DFT (r2SCAN) gives orthorhombic NbPdSi [Pnma, orthorhombic] (under biaxial strain of +1.2% in the (010) plane) a lattice constant a of 6.542 Å, a lattice constant b of 3.696 Å, a lattice constant c of 7.542 Å, a density of 8.283 g/cm³, a mean distance to the nearest neighbour of 2.516 Å and a shortest distance from Pd to its first shell of neighbours of 2.425 Å. Measurements on NbPdSi (Pnma) find a = 6.43, b = 3.767, c = 7.444 Å (Guinier powder X-ray diffraction, on the paper's own axes).

hybrid DFT (HSE06) predicts that monoclinic K2Li2PtO4 [C2/m, monoclinic] has a lattice constant a of 11.79 Å, a lattice constant b of 3.234 Å, a lattice constant c of 6.006 Å, a density of 5.382 g/cm³, a mean distance to the nearest neighbour of 2.065 Å and a β of the conventional cell of 109.0 °.